{"compound": "Co2Sc2Si", "space_group": "No. 71", "method": "r2SCAN+SOC", "orbital moments (spins along b, Co) [μB]": 0.048}
{"compound": "CuWO3F2", "space_group": "P21/m", "system": "(10-1) surface, ending in 2 F over W, from the bulk band edges", "method": "r2SCAN", "surface electron affinity [eV]": 5.89}
{"compound": "α-WB", "space_group": "I41/amd", "system": "at 600 K", "method": "r2SCAN", "cubic forces at classical thermal displacements percent of harmonic": 16, "four phonon percent of heat carrying phonons scattering": 5, "tunnelling percent of conductivity": 3}
{"compound": "La2WO6", "space_group": "P21/c", "method": "r2SCAN", "energy above hull [meV/atom]": 61, "cohesive energy [eV/atom]": 6.87, "density [g/cm³]": 6.74, "formation energy with spin-orbit coupling [eV/atom]": -3.207, "observed": "La2WO6 (phase not stated): formation enthalpy -2807 kJ/mol"}
{"compound": "CuIrPt2", "space_group": "No. 65", "method": "r2SCAN", "elastic constant (C11) [GPa]": 443, "elastic constant (C12) [GPa]": 220, "elastic constant (C13) [GPa]": 144, "elastic constant (C22) [GPa]": 389, "elastic constant (C23) [GPa]": 202, "elastic constant (C33) [GPa]": 501}
{"compound": "minium (O4Pb3)", "system": "-3.6% uniaxial strain along [110]", "method": "r2SCAN", "volume [Å³ per atom]": 18.4, "observed": "unstrained O4Pb3 (P42/mbc): volume 18.20 Å³/atom (293 K, diffraction)"}
{"compound": "GeIrMn", "space_group": "No. 189", "method": "r2SCAN", "magnetisation [T]": 1.04, "spin polarisation at Fermi level [%]": -16}
{"compound": "Rh2SnV", "space_group": "No. 139", "method": "r2SCAN", "net moment [μB per atom]": 0.00}
{"compound": "Cu2NiPt", "space_group": "No. 47", "method": "r2SCAN", "mean Fermi velocity [10⁵ m/s]": 2.854, "shear modulus (Hill average) [GPa]": 61.86, "Young's modulus (Hill average) [GPa]": 168.3, "Poisson's ratio (Hill average)": 0.361, "longitudinal speed of sound in a polycrystal [km/s]": 4.702, "transverse speed of sound in a polycrystal [km/s]": 2.195}
{"compound": "Ca3O8Sr", "space_group": "No. 3", "method": "SevenNet-0 (machine-learned potential)", "bulk modulus [GPa]": 86}
{"compound": "FePt2", "space_group": "No. 139", "method": "PBEsol", "electron phonon coupling lambda (carriers by spin, minority)": 0.44, "transport electron phonon coupling (carriers by spin, minority)": 0.46}
{"compound": "MgY4Zn3", "space_group": "No. 47", "method": "r2SCAN", "states at the Fermi level [per eV per atom]": 0.96}
{"compound": "Sr2IrSn8", "space_group": "P4/mmm", "method": "r2SCAN", "plasma frequency [eV]": 3.26, "rms Fermi velocity [×10⁵ m/s]": 6.56, "resistivity times mean free path [×10⁻¹⁶ Ω m²]": 32.4, "lowest plasma frequency [eV]": 2.59, "highest plasma frequency [eV]": 3.55, "resistivity times mean free path along best axis [×10⁻¹⁶ Ω m²]": 27.9}
{"compound": "FOSc", "space_group": "No. 62", "method": "r2SCAN", "hole mass (along a) [m_e]": 2.7, "hole mass (along b) [m_e]": 4.5, "hole mass (along c) [m_e]": 5.8}
{"compound": "Al2O3", "space_group": "No. 60", "system": "Al interstitial, in the growth that favours it most", "method": "r2SCAN with HSE06 band edges", "remark": "further charges may be stable", "formation energy with Fermi level at valence band top (charge +3) [eV]": -6.70, "formation energy with Fermi level at valence band top (charge +2) [eV]": -1.94, "formation energy with Fermi level at valence band top (charge +1) [eV]": 3.77, "formation energy with Fermi level at valence band top (charge 0) [eV]": 11.22}
{"compound": "BaSrAsCl", "space_group": "R3m", "method": "r2SCAN+SOC", "r2SCAN gap with the coupling [eV]": 1.39}
{"compound": "Cd2InPd5", "space_group": "No. 139", "method": "r2SCAN", "resistivity at 300 K of a square wire 8 nm wide in r2SCAN, with any correction for spin-orbit coupling [μΩ cm]": 19.1, "Drude lifetime of the electrons at 300 K [fs]": 26.6, "phonon-limited resistivity at 77 K by Ziman's formula in r2SCAN, with any correction for spin-orbit coupling [μΩ cm]": 1.22, "plasma energy in r2SCAN [eV]": 5.40, "rise of the phonon-limited resistivity with temperature at 300 K in r2SCAN, with any correction for spin-orbit coupling [% per K]": 0.348, "ratio of the highest to the lowest resistivity by direction in r2SCAN, with any correction for spin-orbit coupling": 1.39}
{"compound": "HfV4W", "space_group": "No. 216", "method": "r2SCAN", "plasma frequency [eV]": 2.91, "rms Fermi velocity [×10⁵ m/s]": 1.59, "resistivity times mean free path [×10⁻¹⁶ Ω m²]": 11.1, "spin polarisation of current [%]": 3}
{"compound": "Au8CaSn2", "space_group": "No. 71", "method": "r2SCAN", "energy of formation [eV per atom]": -0.24}
{"compound": "AgMnPd2", "space_group": "No. 123", "method": "r2SCAN", "mean Bader charge (Mn) [e]": 0.86, "mean Bader charge (Pd) [e]": -0.47, "mean Bader charge (Ag) [e]": 0.08}
{"compound": "Bi3HSr5", "space_group": "No. 140", "method": "r2SCAN+rVV10 shifted to the HSE06 gap", "theoretical onset above band gap [eV]": 0.53, "onset of direct absorption at 10 per μm [eV]": 1.65, "direct absorption at 589 nm [per μm]": 18, "efficiency of an ideal solar cell 0.5 μm thick by direct absorption [%]": 17.7}
{"compound": "Cu3N", "space_group": "No. 182", "method": "PET-OMat-S (machine-learned potential)", "lowest optical phonon at the zone centre (negative if imaginary) [cm⁻¹]": 48.27}
{"compound": "O4Ti2V", "space_group": "No. 43", "method": "HSEsol", "theoretical band gap [eV]": 1.24}
{"compound": "Ga2InN4Y", "space_group": "No. 82", "system": "-1.2% biaxial strain in the (001) plane", "method": "PET-OMat-S (machine-learned potential)", "energy relative to the unstrained cell [meV/atom]": 1.927, "mean in-plane stress, positive in tension [GPa]": -1.843}